DFT results

At the PBE level, Al₃GaZn₃Mg₃O₁₂ [Cm, No. 8] shows an electron effective mass m* of 0.29 m₀.

As measured, ZnS (F-43m) has an electron mass of 0.2 m_e (infrared cyclotron resonance in pulsed fields). According to r2SCAN, zinc-blende ZnS [F4̄3m, No. 216] has an electron effective mass m* of 0.19 m₀.

At the MS2 level, cristobalite-type BAsO₄ (under 9 GPa) shows an electron effective mass m* of 0.61 m₀.

At the r2SCAN+rVV10 level, BaSe₂ [I4/mcm, No. 140] shows an electron effective mass m* of 0.47 m₀.